Calculations on Zr2MnIr (P4/mmm) with DFT-r2SCAN yield a plasma frequency of 3.38 eV, a rms Fermi velocity of 3.58 ×10⁵ m/s, a resistivity times mean free path of 16.5 ×10⁻¹⁶ Ω m², a lowest plasma frequency of 1.18 eV, a highest plasma frequency of 4.05 eV and a resistivity times mean free path along best axis of 11.6 ×10⁻¹⁶ Ω m².
With DFT-HSE06, we obtain for the (110) surface of Mg3CdTe4 (P-43m) (ending in MgCdTe2 over Mg2Te2, from the bulk band edges) a surface electron affinity of 3.54 eV.
Calculations on NH4LiBeF4 (Pna2_1) with DFT-r2SCAN yield a spontaneous polarisation of 2.8 μC/cm², a switching barrier upper bound of 23.3 meV/atom, a polar well depth upper bound of 23.3 meV/atom, an ideal switching field upper bound of 370 MV/cm and a non-polar reference's energy above the crystal of 23.3 meV/atom.
With DFT-HSE06, we obtain for Mo on Hf's site in 1T-HfS2 (P-3m1) a relaxation energy (hole capture at charge -1) of 0.36 eV, a mean phonon energy (hole capture at charge -1) of 33 meV, a lower bound on the Huang Rhys factor (hole capture at charge -1) of 10.8 and an emission width at 300 K (hole capture at charge -1) of 0.34 eV.
Calculations on KSr2IrH8 (P-3m1) with DFT-r2SCAN yield a nearest neighbours (Ir–H) of 1.67 Å, a nearest neighbours (Sr–H) of 2.43 Å and a nearest neighbours (K–H) of 2.94 Å.
With DFT-HSE06, we obtain for MgZnV4O10 (Amm2) a sizes of the largest moments within atomic spheres (V) of 0.71 μB.
Calculations on MgHg2Te3 (Cc) with r2SCAN+rVV10 and r2SCAN yield an elastic constant (C46) of -5.4 GPa.
Calculations on CsCl3 (R-3m) with DFT-PBEsol yield a lowest optical phonon at the zone centre (negative if imaginary) of 62.61 cm⁻¹, a mean electronic relative permittivity of 3.411, a long-wavelength refractive index (mean over directions) of 1.847 and a birefringence (extraordinary less ordinary index) of 0.642.
With DFT-r2SCAN, we obtain for the (111) surface of face-centered cubic cobalt (Co-terminated, with Co beneath) a surface energy of 2.41 J/m2. In the lab, Co (Fm-3m) shows a mean surface energy of 2.282 J/m² (high temperature, near melting point).
Calculations on ZnMoF5 (P2_1/c) with r2SCAN+U yield a Curie temperature of 3.0 K, a mean field temperature of 7.7 K, a Curie Weiss temperature of 7.7 K, a magnon bandwidth of 2.7 meV, a spin wave stiffness of 1.5 meV Å² and an exchange stiffness of 0.02 pJ/m.
Calculations on valence-band holes in Cd3BeS4 (I-42m) with r2SCAN with spin–orbit coupling yield a highest power factor over relaxation time (with a coefficient of at least 100 microvolt per K, 300 K) of 18 ×10¹⁰ W/(m K² s).
Calculations on AgP3Se6 (C2) with HSE06 with spin–orbit coupling yield a undoped Seebeck coefficient (900 K) of 25 μV/K.
With DFT-r2SCAN, we obtain for Pm(OH)3 (P6_3/m) a hole mass (in the ab plane) of 2.4 m_e and a hole mass (along c) of 0.70 m_e.
With DFT-r2SCAN, we obtain for Y2Cr3O12 (P-1) a nearest neighbours (Cr–O) of 1.61 Å and a nearest neighbours (Y–O) of 2.29 Å.
Calculations on Y3AsS2 (P-3m1) with DFT-PBEsol yield a calculated band gap of 0.00 eV.
Calculations on orthorhombic cesium permanganate with DFT-PBEsol yield a volume of 18.8 Å³/atom. Experiment gives it a volume of 19.32 Å³/atom (diffraction).
With DFT-r2SCAN, we obtain for NaYSiO4 (sodium yttrium orthosilicate) (Pnma) a rms displacement at 298 K (Na, a) of 0.110 Å, a rms displacement at 298 K (Na, b) of 0.104 Å, a rms displacement at 298 K (Na, c) of 0.099 Å, a rms displacement at 298 K (Y, a) of 0.065 Å, a rms displacement at 298 K (Y, b) of 0.067 Å and a rms displacement at 298 K (Y, c) of 0.070 Å.
Calculations on Ba3LaFe2O9 (P-3m1) with DFT-r2SCAN yield a mean spins with what they induce (Fe) of 3.49 μB.
Calculations on CaY2H8 (Immm) with DFT-HSE06 yield a calculated least direct gap of 2.36 eV and a calculated band gap with spin-orbit coupling of 1.31 eV.
Calculations on Hf3TeS2H3Br3 (Cm) with rVV10 yield a volume of 19.6 Å³/atom.
Calculations on HfRh4Zn2Al (P4/mmm) with PBEsol with spin–orbit coupling yield a resistivity at 300 K (a) of 8.9 μΩ cm and a resistivity at 300 K (c) of 7.6 μΩ cm.
With DFT-r2SCAN, we obtain for GaP3O9 (gallium metaphosphate) (Cc) a gap slope with pressure of 79.4 meV/GPa, a calculated gap slope with log volume of -5.35 eV, a calculated least direct gap slope with log volume of -4.29 eV and a hydrostatic bulk modulus of 67.5 GPa.
With DFT-r2SCAN, we obtain for Li3SrMnN3 (R-3) a volume of 11.6 Å³/atom. As measured, it has a volume of 11.82 Å³/atom (diffraction).
Calculations on Ba2AgSb (Fm-3m) with DFT-HSE06 yield a calculated band gap of 0.48 eV.